DFT results

compound  space group  system  experiment  method  calculated band-gap energy [eV]
NpSnBr$_5$  P2$_1$/m  -  -  r2SCAN+rVV10  1.8
alpha-SnSe  Pnma  +1.5% uniaxial strain along [001]  unstrained SnSe (orthorhombic GeS type, Pnma): band gap 0.9 eV  HSE06  1.1
ZnSnSb2  I-42d  -  band gap 0.4 eV (chalcopyrite, 298 K)  HSE06  0.5
Hf$_{10}$PdPt  C2/m  using the Ti$_{10}$PdPt cell parameters  -  GGA-PBEsol  0.0
ordered Mg$_{0.2}$Cd$_{0.2}$Zn$_{0.6}$Te  R3m  -  -  HSE06  2.0
Re2MoS5Se  Cm  -  -  HSE06+D3(BJ)  0.7
LaHCl$_2$  P6$_3$/mmc  -  -  HSE06+D3(BJ)  5.7
Rb2KNaCu2Sb2  Pm  -  -  HSE06  1.6
C$_8$H$_8$Br$_2$N$_4$O$_2$Re  C2/c  -  -  HSE06  1.3
YAcCu$_2$Ge$_2$  P$\bar{3}$m1  -  -  r²SCAN  0.0
zinc-blende Ge$_{0.5}$Si$_{0.5}$  -  -  Ge0.5Si0.5 (alloy, amorphous): optical gap 1.45 eV (film, hydrogenated a-Si,Ge:H, about 50 at.% Ge, glow discharge, Tauc plot)  HSE06+D3  1.1
Li$_2$MgSiS$_4$  I$\bar{4}$  -  -  B1WC  4.5
Ba$_2$PtZn  Amm2  -  -  r²SCAN  0.0
La$_3$Rh$_8$Au  R$\bar{3}$m  -  -  HSE06  0.0
Ba$_3$PbW$_2$O$_6$F$_8$  P1  using the Ba$_3$CaW$_2$O$_6$F$_8$ cell parameters  -  LDA  3.4
beta-strontium cyanamide  R$\bar{3}$m  +1.8% shear deformation between [11$\bar{2}$0] and [0001]  -  HSE06  4.4